[r²SCAN+rVV10] CuP15 (P-1): hole eff. mass (30° from [11−1]) = 0.58 m0, hole eff. mass (20° from [1−10]) = 2.2 m0, hole eff. mass (13° from [101]) = 3.5 m0
[r²SCAN with HSE06 band edges] CuYSe2 (P2/m), substitutional As impurity at the Se site (AsSe), 2n position, fractional coordinates 0.26, 0.5, 0.17 (remark: further charges may be stable): N_unpaired (q = 0) = 1, N_unpaired (q = -1) = 0.00
[r²SCAN+rVV10] U2CeTl2Se6 (C2/m): N(E_F) with SOC = 0.17 per eV per atom
[DFT (r2SCAN)] Co2Fe3Pd2 (Cm), same cell size and shape as Mn2Fe3Co2: density of electronic states g(E) within roughly 0.2 eV on either side of the Fermi level = 0.669 states/eV per atom, spin polarisation of the electronic states near the Fermi level = -63.04 %, highest spin moment of any atom = 3.014 μ_B
[DFT (r2SCAN)] Al2AgMgY4 (R-3m): N(E_F) = 0.73 per eV per atom
[DFT (r2SCAN)] Al3AgY3Si2 (P-62m): CIE 1976 lightness = 77, a* = 4, yellowness (b*) = -2, CIE 1976 a,b chroma = 4
[PBE+D3] Ca4LaO10B3 (Cm): compression modulus = 98 GPa
[DFT (r2SCAN)] Zn2Rh4TiSi (P4/mmm): CIE 1976 lightness = 77, a* = -3, yellowness (b*) = -2, CIE 1976 a,b chroma = 3
[r²SCAN+rVV10] Bi2SnHg (R-3m), 119Sn Mössbauer spectrum: isomer shift at Sn nuclei (CaSnO3 or SnO2 standard) = 2.38 mm/s, quadrupolar splitting for Sn = -0.01 mm/s
[r²SCAN+rVV10] Pb0.733Cu0.267S (Fm-3m), random alloy (remark: The cell didn't keep the structure that is given, since its atoms moved up to 1.3 Å from their sites, so its values are those of a distorted form): average length of the lead–sulfur bonds in this structure = 2.97 Å, average length of the copper–sulfur bonds in this structure = 2.81 Å
[r²SCAN+rVV10] In(101) on top of scheelite-structured LiYF4(101): interfacial distance = 2.52 Å
[r²SCAN+U] Fe2Mn3Li5O10 (P-1): ΔE_f = -2.0 eV/atom
[a hybrid's calculation of manganese's light (HSE06 ΔSCF on r²SCAN+U's structure, scaled to measurement)] Ca2Cd2ZrSi3O12 (I41/acd): Mn²⁺ photoluminescence (PL) energy = 1.62 eV
[r²SCAN+rVV10] C4H6F4Li2N2O11S4 (P-1): NN C–H separation = 1.08 Å, NN C–O separation = 1.21 Å, NN S–O separation = 1.42 Å, NN N–S separation = 1.56 Å, NN S–F separation = 1.58 Å, NN Li–O separation = 1.90 Å
[DFT (r2SCAN)] Zn8TiZr3 (P3m1): Ti-site V_zz = -0.15 ×10²¹ V/m², η of the EFG at Ti = 0.00, Ti NQCC (absolute value) = 0.908 MHz, highest Ti NQR frequency = 0.195 MHz
[hybrid DFT (HSE06)] Co2Te2ClBr (Pmm2): spin polarisation of the electronic states near the Fermi level = -12.53 %, highest spin moment of any atom = 0.877 μ_B
[DFT (r2SCAN)] Zr2AuGa2 (C2/m): ε″ (interband, 0.5 eV) = 51, ε″ (interband, 0.75 eV) = 43, ε″ (interband, 1 eV) = 35, ε″ (interband, 1.25 eV) = 28, ε″ (interband, 1.5 eV) = 23, ε″ (interband, 2 eV) = 17
[DFT (r2SCAN)] SnGaAuPdBa (P4/nmm): ε″ (interband, 0.5 eV) = 36, ε″ (interband, 0.75 eV) = 30, ε″ (interband, 1 eV) = 44, ε″ (interband, 1.25 eV) = 40, ε″ (interband, 1.5 eV) = 21, ε″ (interband, 2 eV) = 14
[DFT (r2SCAN)] Co6La12Sb (Im-3): volume per atom = 28 Å^3/atom
[DFT (r2SCAN)] MgFeGe (P4/nmm): mean Mg Bader volume = 6.2 Å3, mean Fe Bader volume = 14.0 Å3, mean Ge Bader volume = 27.9 Å3
[DFT (r2SCAN)] AlYSc2N4 (P3m1): electron band mass = 0.37 m0
[DFT (r2SCAN)] Ca10Pt7Ge3 (P63/mcm): shear modulus = 25.2 GPa, E = 67.8 GPa, Poisson coefficient = 0.35, mass per unit volume = 7.05 g/cm3, bulk modulus = 73.0 GPa, Ranganathan–Ostoja-Starzewski anisotropy index = 0.34
[DFT (r2SCAN)] FeV (Pm-3m), (100) facet, top layer V, then Fe: vacuum work function = 3.7 eV
[GW (G₀W₀@r²SCAN)] Zn2GeSiN4 (I-42m), uniaxial [001] strain of -3%, laterally clamped: calculated E_g (direct) = 3.642 eV